DFT results

formula; space group; case; experimental value; method; remark; result
Zr2Pt3S5Se5; P3m1; -; -; r2SCAN+D3(BJ); doubtful: the gap is so narrow that the bands may be crossed or inverted; computed minimum direct band gap 0.702 eV
CaIPSr; No. 160; -; -; HSE06 hybrid DFT; -; "computed minimum direct band gap 2.632 eV; directionally averaged hole effective mass (harmonic mean) 0.727 m_0"
AlInN2; No. 156; -; Al0.5In0.5N (alloy, wurtzite, P63mc): optical gap 2.56 eV (film, sputtered on sapphire, degenerate n-type 10^20-10^21 cm-3, Burstein-Moss shifted); rSCAN; -; computed minimum direct band gap 1.407 eV
SnSi5; Imm2; -; -; PBE0-1/3; -; computed minimum direct band gap 2.210 eV
Cd2Be2S3Se; R3m; -0.5% uniaxial strain along [1-100]; -; r2SCAN meta-GGA; -; computed minimum direct band gap 2.079 eV
Bi3NbO7; C2221; -; -; evGW0@r2SCAN; -; computed minimum direct band gap 3.121 eV
Ba3Lu4O9; No. 146; -1.2% biaxial strain in the (10-10) plane; unstrained Ba3Lu4O9 (R3): band gap 5.64 eV (powder, diffuse reflectance); HSE06 hybrid DFT; -; computed minimum direct band gap 5.049 eV
Li2NaSb; No. 225; -; -; DFT (PBEsol); -; computed minimum direct band gap 1.732 eV
HP1-S2Si; -; -; -; N12-SX; -; "computed minimum direct band gap 4.570 eV; directionally averaged hole effective mass (harmonic mean) 1.640 m_0"
As3Ba (010); No. 14; 7.8 Å film; -; HSEsol; doubtful: the gap is so narrow that the bands may be crossed or inverted; computed minimum direct band gap 0.177 eV
epsilon-Bi2O3; No. 56; +3% biaxial strain in the (100) plane, other dimensions held; unstrained Bi2O3 (β, tetragonal, P-421c): band gap 2.58 eV; DFT (PBEsol); -; computed minimum direct band gap 2.426 eV
Al2As6Ga5Sb; No. 160; -; -; HISS+SOC; -; computed minimum direct band gap 0.735 eV